Entropy at 300 K: theory against experiment

### lautite (CuAsS)
| source | value | notes |
|---|---|---|
| PBEsol | 97.59 J/(K mol CuAsS) | calculated |
| expt. | 109 J/(mol K) | standard entropy, 298 K, EMF with Cu+ solid electrolyte |

### HgTe (F-43m)
| source | value | notes |
|---|---|---|
| PBEsol | 106.4 J/(K mol HgTe) | calculated |
| r2SCAN | 108.8 J/(K mol HgTe) | calculated |
| expt. | 111.5 J/(mol K) | standard entropy, sphalerite, 298 K |
| expt. | 25.5 cal/(mol K) | standard entropy, 298 K |

### CdSnP2 chalcopyrite
| source | value | notes |
|---|---|---|
| r2SCAN | 131.2 J/(K mol CdSnP2) | calculated |
| PBEsol | 133.1 J/(K mol CdSnP2) | calculated |
| PET-OMAD-S (machine-learned potential) | 131.8 J/(K mol CdSnP2) | calculated |
| expt. | 150.7 J/(mol K) | standard entropy |

### trigonal Mg3Bi2
| source | value | notes |
|---|---|---|
| PET-OMAD-S (machine-learned potential) | 209.8 J/(K mol Mg3Bi2) | calculated |
| PBEsol | 209.1 J/(K mol Mg3Bi2) | calculated |
| expt. | 45.85 cal/(mol K) | standard entropy, 298 K |
| expt. | 191.9 J/(mol K) | standard entropy, 298 K |

### AlB2-type HfB2 (P6/mmm)
| source | value | notes |
|---|---|---|
| LDA | 41.04 J/(K mol HfB2) | calculated |
| PET-OMAD-S (machine-learned potential) | 45.69 J/(K mol HfB2) | calculated |
| PBEsol | 41.61 J/(K mol HfB2) | calculated |
| PBE | 42.9 J/(K mol HfB2) | calculated |
| expt. | 10.2 cal/(mol K) | standard entropy, 298 K |
| expt. | 42.9 J/(mol K) | standard entropy, hexagonal, 298 K |

### Ta2Si (I4/mcm)
| source | value | notes |
|---|---|---|
| PET-OMAD-S (machine-learned potential) | 94.41 J/(K mol Ta2Si) | calculated |
| r2SCAN | 88.44 J/(K mol Ta2Si) | calculated |
| PBEsol | 89.28 J/(K mol Ta2Si) | calculated |
| expt. | 105.5 J/(mol K) | standard entropy, 298 K |

### cubic InP (F-43m)
| source | value | notes |
|---|---|---|
| PBE | 65.56 J/(K mol InP) | calculated |
| PET-OMAD-S (machine-learned potential) | 64.14 J/(K mol InP) | calculated |
| PBEsol | 64.54 J/(K mol InP) | calculated |
| r2SCAN | 63.2 J/(K mol InP) | calculated |
| LDA | 63.72 J/(K mol InP) | calculated |
| expt. | 59.8 J/(mol K) | standard entropy, 298 K |
| expt. | 14.28 cal/(mol K) | standard entropy, 298 K |
| expt. | 59.75 J/(mol K) | standard entropy, 298 K |
| expt. | 62.1 J/(mol K) | standard entropy, 298.15 K, adiabatic calorimetry |

### Al (Fm-3m)
| source | value | notes |
|---|---|---|
| PET-OMAD-S (machine-learned potential) | 26.5 J/(K mol Al) | calculated |
| LDA | 26.87 J/(K mol Al) | calculated |
| PBE | 27.47 J/(K mol Al) | calculated |
| PBEsol | 26.8 J/(K mol Al) | calculated |
| expt. | 28.3 J/(mol K) | standard entropy, 298.15 K, evaluated compilation |
| expt. | 6.769 cal/(mol K) | standard entropy, 298.1 K, low-temperature calorimetry |
| expt. | 28.35 J/(mol K) | standard entropy, single crystal, 298.15 K, calorimetry |
| expt. | 28.33 J/(mol K) | standard entropy, 298.15 K |